Simulation summary

Compound, Symmetry, Case, Theory, Result, measured
Sr3Te2S, I4/mmm, N on S's site, r2SCAN+rVV10 with HSE06 band edges, emission width at 300 K (electron capture at charge 0) 0.45 eV, -
SrMn2Al9, P6/mmm, -, r²SCAN, shear modulus 51.0 GPa; Young's modulus 124 GPa; Poisson ratio 0.22; density 3.33 g/cm³; hydrostatic bulk modulus 72.0 GPa; universal anisotropy index 0.18, -
Ba₂CuTaO₆, "Fm3̄m, #225", -, r²SCAN, field gradient Vzz (Ba) 0.00 ×10²¹ V/m²; field gradient Vzz (Cu) 0.038 ×10²¹ V/m²; field gradient's asymmetry (Cu) 0.00; quadrupole coupling size (Cu) 0.202 MHz; highest NQR line (Cu) 0.101 MHz; field gradient Vzz (Ta) -0.052 ×10²¹ V/m², -
SrGa₂(P₂O₇)₂, "P1̄, #2", "(001) facet, outermost layer half a plane of SrGa, subsurface O, from the bulk band edges", r²SCAN, surface ionization energy 6.0 eV, -
Y2Sc2BiP, I4mm, -, r²SCAN, resistivity times mean free path along worst axis 592 ×10⁻¹⁶ Ω m², -
Rb₂KAu₃Sb₂, "R3̄m, #166", -, r2SCAN+rVV10, calculated least direct gap 1.46 eV; calculated band gap with spin-orbit coupling 1.19 eV, -
ScIr₃Si₇, "R3̄c, #167", -, r²SCAN, interband ε2 (3 eV) 17; interband ε2 (5 eV) 16, -
K2TeO4, Pbcn, -, r²SCAN, mean surface energy of the equilibrium shape 0.44 J/m²; share of the equilibrium shape on its main form of face 36 %; flatness of the equilibrium shape 1.12; elongation of the equilibrium shape 1; sphericity of the equilibrium shape 0.93; formation energy of a 5 nm particle -1.502 eV per atom, -
Bi₄GeTe₇, "P3̄m1, #164", -, revPBE+D3, energy of formation -0.2 eV/atom, formation enthalpy -191 kJ/mol (quantitative DTA)
Y₃Ni₄Zn₄, "Immm, #71", -, r²SCAN, reflectance (450 nm) 61 %; reflectance (550 nm) 64 %; reflectance (633 nm) 63 %; reflectance (650 nm) 64 %, -
TlErTe₂, "R3̄m, #166", -, r2SCAN+rVV10, mean electron mass 0.53 m_e, -
AgBiTeSe, "R3m, #160", -, PBEsol, density 8.40 g/cm³; energy above competing phases 32 meV/atom; states at Fermi level 0.04 per eV per atom, -